ScTiPd6 intermetallic (P4/mmm) by r²SCAN -> volume 15.2 Å³/atom
calcium copper silicide Ca3Cu7Si4 (C2/m) by r²SCAN -> volume 16.4 Å³/atom
titanium gallium antimonide Ti5Ga2Sb (I4/mcm) by r²SCAN -> volume 17.2 Å³/atom
lanthanum palladium silicide LaPdSi (P-6m2), -1.2% uniaxial strain along [1-100] by GGA-PBEsol -> volume 21.7 Å³/atom
xenon (Fm-3m) by LDA -> volume 50.1 Å³/atom
lanthanum titanium oxide La4Ti3O12 (R-3), +0.8% biaxial strain in the (0001) plane by GGA-PBEsol -> volume 12.2 Å³/atom; vs measured: unstrained La4Ti3O12 (R-3): volume = 12.33 Å³/atom (diffraction)
mercury bismuth antimonide Hg3Bi4Sb2 (P-3m1) by r²SCAN+rVV10 -> volume 31.1 Å³/atom
strontium zinc oxide (R-3m), -1.2% biaxial strain in the (0001) plane by PBEsol+D3(BJ) -> volume 17.8 Å³/atom; vs measured: unstrained SrZnO2 (Pnma): volume = 13.90 Å³/atom (diffraction)
At2BrCl5 (Cm) by HSE06+D3(BJ) (remark: doubtful: it relaxed to a cell whose proportions differ from the given one's by over 8%) -> volume 31.7 Å³/atom
VIrRh2 intermetallic (P4/mmm) by r²SCAN -> volume 13.6 Å³/atom
ordered CdSiP0.5Sb0.5As (C2), +2% uniaxial strain along [010] by r²SCAN -> volume 24.8 Å³/atom
WNi2Rh (I-4m2) by r²SCAN -> volume 12.5 Å³/atom